Computed values

| Crystal | Space group | System | lab value | Method | Remark | Result |
|---|---|---|---|---|---|---|
| Sc-Ru-Sn compound Sc$_2$Ru$_3$Sn | P$\bar{3}$m1 | - | - | PBEsol | - | frequency of the lowest Γ-point optical mode (negative values denote imaginary frequencies) 125.4 cm⁻¹ |
| copper tin oxide (Cu$_2$SnO$_3$) | Imm2 | - | - | r2SCAN | - | L* 52; a* -1; CIELAB b* (+ yellow, − blue) 8; CIELAB chroma 8 |
| VSbO$_4$ | I4$_1$md | - | - | r2SCAN | - | average QTAIM charge of V 1.99 e; average QTAIM charge of Sb 3.07 e; average QTAIM charge of O -1.26 e |
| CdI2-type HfS$_2$ | - | - | density 6.03 g/cm³, a = 3.635, c = 5.856 Å | r2SCAN+rVV10 | - | volumetric mass density 6.037 g/cm³; average nearest-neighbour interatomic distance 2.537 Å; lattice constant a 3.623 Å; average distance from the Hf site to its 6 nearest neighbors 2.537 Å |
| ordered MgS$_{0.2}$Te$_{0.8}$ | R3m | - | - | HSE06 | - | frequency of the lowest Γ-point optical mode (negative values denote imaginary frequencies) 28.63 cm⁻¹ |
| Cd$_4$MgTeS$_4$ | Imm2 | - | - | r2SCAN+D3(BJ) | doubtful | ε$_∞$ (isotropic average) 5.469; n$_∞$ (orientational average) 2.339 |
| lead zirconium titanium oxide (Pb$_2$ZrTiO$_6$) | R3m | Ru dopant on a Ti site (RuTi), optimal growth conditions for forming the defect | - | r2SCAN with HSE06 band edges | - | E$_{form}$ at the VBM (q = -2) 5.54 eV; E$_{form}$ at the VBM (q = -3) 10.27 eV; E$_{form}$ at the VBM (q = -4) 13.84 eV |
| rock-salt PbSe | Fm$\bar{3}$m | Pb self-interstitial (Pb$_{\mathrm{i}}$), optimal growth conditions for forming the defect | - | r2SCAN+rVV10 with HSE06 band edges | further charges may be stable | E$_{form}$ at the VBM (q = +2) 1.19 eV; E$_{form}$ at the VBM (q = 0) 2.57 eV |
| calcium copper oxide (CaCu$_6$O$_8$) | Fm$\bar{3}$m | - | - | r2SCAN | - | real part of the dielectric constant at a wavelength of 633 nm 2.0; imaginary part of the dielectric function at 633 nm 4.8 |
| Cu2Ni2Mo3O12 | C2/c | - | - | r2SCAN+U | - | volumetric mass density 4.28 g/cm³; energy above the convex hull of competing phases 53 meV atom⁻¹ |
| AlCuTeS | I2$_1$2$_1$2$_1$ | - | - | r2SCAN | - | average volume per atom 22.6 A^3/atom |
| Ca6Mg2Cd | P-62m | - | - | r2SCAN+rVV10 | - | maximum local magnetic moment 0.08 μ_B; J$_s$ 0.01 T; absolute spin polarisation at the Fermi level 19 % |
| Sc-Pt-Zn-Ga compound Sc$_4$Pt$_2$ZnGa | R$\bar{3}$m | - | - | r2SCAN | - | reflectance dip wavelength 580 nm; minimum reflectance of the dip 30 % |
| MnGeB$_2$O$_6$ | P312 | - | - | r2SCAN+U | - | elastic shear modulus 87 GPa; E-modulus 222 GPa |
| silver gold zinc silicide (AgAu$_4$Zn$_2$Si) | R$\bar{3}$m | - | - | r2SCAN | - | EFG asymmetry (Ag) 0.00; principal component of the electric field gradient at the zinc site 5.69 ×10²¹ V/m²; EFG asymmetry (Zn) 0.00; Zn quadrupolar coupling magnitude 16.8 MHz; maximum zinc nuclear quadrupole resonance (NQR) frequency 5.03 MHz |
| sodium ytterbium sulfide (NaYbS$_2$) | R$\bar{3}$m | - | band gap 2.7 eV (optical absorption) | r2SCAN0 | - | computed E$_{gap}$ 3.95 eV |
| Mg$_3$Ge$_2$Se$_2$ | R$\bar{3}$m | (01$\bar{1}$5) slab | - | r2SCAN+rVV10 | - | work function φ 3.20 eV |
| monoclinic HfO$_2$ | - | S dopant on an O site (SO) | - | r2SCAN | - | (4+/2+) level relative to the valence band maximum 0.67 eV; (2+/0) level relative to the valence band maximum 1.23 eV; (0/1−) level relative to the valence band maximum 4.71 eV |
| yttrium cobalt germanide (YCo$_2$Ge$_2$) | I4/mmm | (001) plane strained biaxially by +3% | - | WC | - | electronic density of states near the Fermi level (within about 0.2 eV) 0.933 states/eV per atom |
| Ti-Ta-Pt-Al compound Ti$_3$TaPt$_2$Al$_6$ | Imm2 | neutral Ti-on-Al antisite defect (TiAl) (site 4 of 6), supercell of 24 atoms | - | r2SCAN | - | average outward displacement of the defect's nearest neighbors -0.004 Å; largest displacement of a host atom 0.068 Å |
| calcium vanadium nitride (Ca$_2$VN$_3$) | C2/c | - | - | r2SCAN | - | hole Fröhlich parameter α$_h$ 1.73; E$_{bind}$ of the hole polaron 112 meV; average LO phonon energy 63 meV |
| Cr-Rh-Pd compound Cr$_2$Rh$_9$Pd | P4/mmm | - | - | r2SCAN | - | Cr 3d electron count per atom (filled states) 4.8; barycentre of the filled part of the Cr 3d band referenced to the Fermi energy -2.36 eV; Rh 4d electron count per atom (filled states) 8.2; barycentre of the filled part of the Rh 4d band referenced to the Fermi energy -3.02 eV; Pd 4d electron count per atom (filled states) 9.2; barycentre of the filled part of the Pd 4d band referenced to the Fermi energy -3.45 eV |
| NiSbF | Pmmn | - | - | r2SCAN | metallic, and in good metals electrons carry most of the heat | Pugh's ductility index (B/G) 2.67; P-wave velocity V$_P$ 4.50 km/s; v$_t$ 2.25 km/s; average sound velocity 2.52 km/s; T$_{Debye}$ 307 K; minimum lattice contribution to the thermal conductivity 0.83 W m⁻¹ K⁻¹ |
| lanthanum scandium antimonide (LaScSb) | I4/mmm | - | - | r2SCAN+rVV10 | - | Sb 5s electron count per atom (filled states) 1.5; barycentre of the filled part of the Sb 5s band referenced to the Fermi energy -9.77 eV; Sb 5p electron count per atom (filled states) 3.8; barycentre of the filled part of the Sb 5p band referenced to the Fermi energy -3.04 eV |